compound	space group	case	functional	result	experiment
HfN	P63/mmc	-	r2SCAN	calculated band gap 0.00 eV	HfN (Fm-3m): band gap 0 eV (a metal, no gap)
wurtzite boron phosphide	P63mc	-	PBEsol	hole mass (harmonic mean over directions) 0.361 m_e; shear modulus (Hill average) 164.1 GPa; Young's modulus (Hill average) 372.2 GPa; elastic constant C11 413.1 GPa; elastic constant C12 62.97 GPa	BP (F-43m): shear modulus 157 GPa (polycrystal, derived from nanoindentation modulus and X-ray bulk modulus), Young's modulus 324 GPa
WReS4	Cm	2D slab, number of layers: 2	PBE+D3(BJ)	cleavage energy 0.61 J/m²	-
calcium hexafluorozirconate (CaZrF6)	R-3	-	r2SCAN+rVV10	volume 15.9 Å³ per atom	-
Hg2Se	C2/c	-	optB86b-vdW	calculated band gap 0.00 eV	-
CrTi3O8	Cmmm	-	r2SCAN	volume 10.2 Å³ per atom	-
Si: the Si(001) surface with 1 Hf, 1 N and 1 H added, and 1 Si removed, structure edf215	-	-	r2SCAN	energy from the start -1.28 eV	-
ε-FeSi-type nickel monosilicide(001) slab	-	film thickness 6.7 Å	PBE	density of states within about 0.2 eV of the Fermi level 0.395 states/eV per atom	-
barium hexafluorohafnate (BaHfF6)	Cmme	-	HSE06	calculated least direct gap 9.58 eV	-
tetragonal titanium hydride	-	-	TPSS	density of states within about 0.2 eV of the Fermi level 0.375 states/eV per atom; mean Fermi velocity 2.492 10⁵ m/s	-
LiBGeO4	I-4	+1.6% (001) biaxial strain	PBEsol	strain normal to the (001) plane -1.579 %	-
PbHgF6	R-3	-	r2SCAN	formation energy -1.90 eV per atom	-
SrTiF6	Fm-3m	-	PBE0	volume 19.7 Å³ per atom	-
Sc2SF2	P-3m1	-	PBEsol	formation energy -2.77 eV per atom	-
Hg5STe4	I4/mmm	at 1.5 GPa	SevenNet-0 (machine-learned potential)	volume 27.2 Å³ per atom	-
MnRhBe2	Fm-3m	-	PBE	density 6.94 g/cm³; energy above competing phases -3 meV/atom; cohesive energy 4.67 eV/atom; states at Fermi level 0.33 per eV per atom	-